DFT results

r²SCAN predicts that Pb₃Os₂O₈ [No. 3] has a largest local moment of 1.05 μ_B and a net magnetization of 0.00 T. r²SCAN predicts that ScFe₁₀Si₂ [No. 12] has a largest local moment of 2.75 μ_B, a net magnetization of 1.69 T, a magnitude of the spin polarisation of the Fermi-level density of states of 22 % and an energy of the lowest non-ferromagnetic order relative to the ferromagnetic state of 153 meV per magnetic atom. r²SCAN+U predicts that NiFe₃O₅F [No. 5] has a largest local moment of 3.89 μ_B, a net magnetization of 0.00 T and an energy of the lowest non-ferromagnetic order relative to the ferromagnetic state of -201 meV per magnetic atom. HSE06+D3 predicts that BiRu₃O₉ [No. 148] has a largest local moment of 1.49 μ_B, a net magnetization of 0.00 T and an energy of the lowest non-ferromagnetic order relative to the ferromagnetic state of -194 meV per magnetic atom. r²SCAN gives Ti2MnCu2Zn2 [I4/mmm] (remark: the magnetic order is undecided) a largest local moment of 0.22 μ_B, a net magnetization of 0.00 T, a magnitude of the spin polarisation of the Fermi-level density of states of 0.00 % and an energy of the lowest non-ferromagnetic order relative to the ferromagnetic state of 0.0 meV per magnetic atom. r²SCAN+rVV10 gives MnTiTe₂ [No. 194] a largest local moment of 4.30 μ_B, a net magnetization of 0.00 T and an energy of the lowest non-ferromagnetic order relative to the ferromagnetic state of -71.9 meV per magnetic atom. r²SCAN predicts that GdZn₃O₄ [No. 164] (remark: the magnetic order is undecided) has a largest local moment of 6.81 μ_B, a net magnetization of 0.00 T, a magnitude of the spin polarisation of the Fermi-level density of states of 0.00 % and an energy of the lowest non-ferromagnetic order relative to the ferromagnetic state of -3 meV per magnetic atom. r²SCAN+rVV10 gives Au₂SbO₃ [No. 12] (remark: the magnetic order is undecided) a largest local moment of 0.32 μ_B, a net magnetization of 0.02 T, a magnitude of the spin polarisation of the Fermi-level density of states of 52 % and an energy of the lowest non-ferromagnetic order relative to the ferromagnetic state of 1 meV per magnetic atom. r²SCAN gives Mn₆Co₅In [No. 65] a largest local moment of 3.37 μ_B, a net magnetization of 2.08 T, a magnitude of the spin polarisation of the Fermi-level density of states of 48 % and an energy of the lowest non-ferromagnetic order relative to the ferromagnetic state of 52 meV per magnetic atom. r²SCAN+U gives Sr2MnTc3O9 [Pnma] a largest local moment of 4.29 μ_B, a net magnetization of 0.00 T and an energy of the lowest non-ferromagnetic order relative to the ferromagnetic state of -225 meV per magnetic atom. r²SCAN+U+rVV10 gives Sn2VO6 [P21/c] (remark: the magnetic order is undecided) a largest local moment of 0.81 μ_B, a net magnetization of 0.12 T and an energy of the lowest non-ferromagnetic order relative to the ferromagnetic state of 0.0 meV per magnetic atom. r²SCAN+U predicts that layered Li2MnO3 [C2/m] (remark: the magnetic order is undecided) has a largest local moment of 2.61 μ_B, a net magnetization of 0.00 T and an energy of the lowest non-ferromagnetic order relative to the ferromagnetic state of -0.4 meV per magnetic atom. Experiment gives Li2MnO3 (C2/m) an ordered moment of 2.29 μB (monoclinic layered honeycomb, single crystal, for Mn, 10 K, single-crystal neutron diffraction). r²SCAN predicts that LaCoHf₂N₄ [No. 63] (remark: the magnetic order is undecided) has a largest local moment of 1.69 μ_B, a net magnetization of 0.23 T, a magnitude of the spin polarisation of the Fermi-level density of states of 79 % and an energy of the lowest non-ferromagnetic order relative to the ferromagnetic state of 4 meV per magnetic atom. r²SCAN+U gives Pt₂AuCrO₆ [No. 12] (remark: the magnetic order is undecided) a largest local moment of 2.48 μ_B, a net magnetization of 0.24 T and an energy of the lowest non-ferromagnetic order relative to the ferromagnetic state of 0.0 meV per magnetic atom. r²SCAN gives Ti2Mn4Al3 [I4/mmm] a largest local moment of 3.29 μ_B, a net magnetization of 0.00 T, a magnitude of the spin polarisation of the Fermi-level density of states of 0.00 % and an energy of the lowest non-ferromagnetic order relative to the ferromagnetic state of -70 meV per magnetic atom. r²SCAN predicts that Mn₄AlSnGe [No. 12] has a largest local moment of 3.51 μ_B, a net magnetization of 0.00 T, a magnitude of the spin polarisation of the Fermi-level density of states of 0.00 % and an energy of the lowest non-ferromagnetic order relative to the ferromagnetic state of -105 meV per magnetic atom.